Computed values

cubic CuCl(110)/rhombohedral LaAlO3(11-20) interface
functional: r²SCAN+rVV10
work of separation: 1.07 J/m²
shortest distance across: 1.85 Å
interface dipole: 0.512 eV

MgVSiO5 in P1
functional: r²SCAN+U and HSE06
strongest infrared line: 700 cm-1
strongest infrared line's intensity: 1492 km/mol
total infrared intensity: 8567 km/mol
highest polar longitudinal frequency: 1049 cm-1

Pt5Si4 in P2_1/m, temperature: 300
functional: r2SCAN
remark: without scattering by electrons; metallic, and in good metals electrons carry most of the heat; the lattice part leaves out scattering by electrons, so may be too high
lattice thermal conductivity in its best direction at 300 K by the Boltzmann equation in r2SCAN: 3.22 W/(m K)
mean lattice thermal conductivity with one isotope of each element at 300 K by the Boltzmann equation in r2SCAN: 2.73 W/(m K)
lattice thermal conductivity along a at 300 K by the Boltzmann equation in r2SCAN: 2.14 W/(m K)
lattice thermal conductivity along b at 300 K by the Boltzmann equation in r2SCAN: 2.88 W/(m K)
lattice thermal conductivity along c at 300 K by the Boltzmann equation in r2SCAN: 3.21 W/(m K)

SrAg3Zn2 in Cmcm
functional: r2SCAN
field gradient Vzz (Sr): 3.23 ×10²¹ V/m²
field gradient's asymmetry (Sr): 0.72
quadrupole coupling size (Sr): 23.8 MHz
highest NQR line (Sr): 3.80 MHz
field gradient Vzz (Zn): 1.49 ×10²¹ V/m²
field gradient's asymmetry (Zn): 0.95

SrAgGe2O6 in C2/c
functional: r2SCAN
net moment: 0.00 μB/atom

Ti3Ta in Fm-3m
functional: r²SCAN+rVV10
net moment: 0.35 μB/atom

BaB4Se7 in Pmn2_1, evaluated at temperature T = 600 K
functional: r2SCAN
frequency below which heat is carried (50%): 46 cm-1
frequency below which heat is carried (90%): 189 cm-1

ScSi2 in C2/m
functional: r2SCAN
bulk modulus: 97 GPa

Ca2AgSb in Fm-3m
functional: LDA
lowest optical phonon at the zone centre (negative if imaginary): 80.73 cm⁻¹

Nb3Au in Pm-3n, +0.75% uniaxial strain along [001]
functional: PBEsol
calculated band gap: 0.00 eV
experiment: unstrained Nb3Au (Pm-3n): band gap 0 eV (a metal, no gap)

Ti2Co7 in Fmmm
functional: r2SCAN
site moments (Ti): -0.63 μB

NiV9O15 in P-1
functional: r²SCAN+U
shear modulus: 89.0 GPa
Young's modulus: 236 GPa
Poisson ratio: 0.33
density: 5.00 g/cm³
hydrostatic bulk modulus: 225 GPa
universal anisotropy index: 0.02

Ag10Si3S11 in P-1, substitutional F on the S site (F_S), Wyckoff 2i, x = 0.28, y = 0.16, z = 0.61, growth conditions giving the defect its lowest formation energy
functional: r²SCAN with HSE06 band edges
formation energy with Fermi level at valence band top (charge +1): 0.02 eV
formation energy with Fermi level at valence band top (charge 0): 1.81 eV
formation energy with Fermi level at valence band top (charge -1): 3.16 eV

C13H15N3O2 in P-1
functional: r²SCAN+rVV10
bulk over shear modulus: 2.34
longitudinal sound speed: 4.08 km/s
transverse sound speed: 2.13 km/s
mean sound speed: 2.38 km/s
Debye temperature: 346 K
minimum lattice thermal conductivity: 1.1 W/(m K)

LaIrIn4 in Pmma, neutral vacancy on the Ir sublattice (V_Ir), 24-site supercell
functional: HSE06
remark: doubtful: the average over energy may be far from the value at the Fermi level itself, and can even change the other way
density of states within about 0.4 eV of the Fermi level: 0.325 states/eV per atom

Hf3TiSn2C2 in P3m1
functional: HSE06
calculated band gap: 0.00 eV

Al2SeSBr2 in Cm
functional: HSE06
calculated band gap: 4.12 eV

NaTbIn2Cl6 in P21/c
functional: r²SCAN+rVV10
mean Bader charge (Na): 0.88 e
mean Bader charge (Tb): 2.12 e
mean Bader charge (In): 0.82 e
mean Bader charge (Cl): -0.77 e

CaMg2S3 in P-3m1
functional: HSE06
calculated band gap: 3.87 eV

TiCu5Zn6 in Immm
functional: r2SCAN
net moment: 0.00 μB/atom

C-type Y2O3, vacancy–Ge defect pair (V_Y–Ge_Y)
functional: r2SCAN
remark: Ge_Y–v_Y(-4) may not be converged
metastable transition level above valence band (-3/-4): 3.53 eV

Tl3PmHo2Se6 in C2/m
functional: r²SCAN+rVV10 shifted to the HSE06 gap
remark: 4f levels left out
calculated onset above band gap: 1.07 eV
onset of direct absorption at 10 per μm: 3.41 eV
direct absorption at 589 nm: 0.00 per μm
efficiency of an ideal solar cell 0.5 μm thick by direct absorption: 4.5 %

α-CTa2, at 5 gigapascals
functional: PBEsol
density of states within about 0.2 eV of the Fermi level: 0.234 states/eV per atom
mean Fermi velocity: 4.452 10⁵ m/s

Ge3Se2S in C2/m
functional: HSE06+SOC
undoped conductivity over relaxation time (third, 300 K): 0.038 ×10¹⁸ per Ω m s
undoped conductivity over relaxation time (third, 600 K): 0.68 ×10¹⁸ per Ω m s
undoped conductivity over relaxation time (third, 900 K): 2.5 ×10¹⁸ per Ω m s

La3AlS6 in Cmc21, at 300 K
functional: r²SCAN+rVV10
frequency below which heat is carried (50%): 38 cm-1
frequency below which heat is carried (90%): 87 cm-1

MgPtGa5 in P4/mmm
functional: r2SCAN
electrons per atom (filled shells, Pt 5d): 8.9
band centre from the Fermi level (filled shells, Pt 5d): -4.48 eV
electrons per atom (filled shells, Ga 4s): 1.2
band centre from the Fermi level (filled shells, Ga 4s): -6.41 eV
electrons per atom (filled shells, Ga 4p): 2.1
band centre from the Fermi level (filled shells, Ga 4p): -4.24 eV

Sc2MgPt4Al in P4/mmm
functional: r2SCAN
elastic constant (C11): 265 GPa
elastic constant (C12): 97.8 GPa
elastic constant (C13): 110 GPa
elastic constant (C33): 260 GPa
elastic constant (C44): 58.8 GPa
elastic constant (C66): 12.9 GPa

SrBiCdFeO6 in Pc
functional: r²SCAN+U
bulk modulus: 154 GPa

IrO2/InP(001) contact
functional: r2SCAN
interface energy: -2.10 J/m²

Ca3InP3 in Pnma, H interstitial defect (H_i), defect formation energy minimized over growth conditions
functional: r²SCAN with HSE06 band edges
formation energy with Fermi level in mid gap: 1.06 eV

Sr2BiScO6 in P2_1/c
functional: r2SCAN
vibrational free energy (50 K): 55 meV/atom
vibrational free energy (100 K): 53 meV/atom
vibrational free energy (200 K): 41 meV/atom
vibrational free energy (298 K): 21 meV/atom
vibrational free energy (600 K): -78 meV/atom
vibrational free energy (1000 K): -267 meV/atom

C10H13ClO2 in P2_1
functional: HSE06
calculated band gap: 4.69 eV